Simulation summary

Compound  Space group  Case  Method  Aqueous decomposition free energy ΔG_pbx at 1.23 V and pH 7 [eV atom⁻¹]  Fraction of atoms, not counting oxygen and hydrogen, that pass into solution or the gas phase at pH 7 and a potential of 1.23 V [%]  Volume ratio of oxygen-containing solid products to the parent phase at pH 7 and 1.23 V
YMnBi2  P4/nmm, #129  pH: 7  a Pourbaix diagram (r²SCAN, with tabulated energies of ions and oxides)  4.54  25  1.0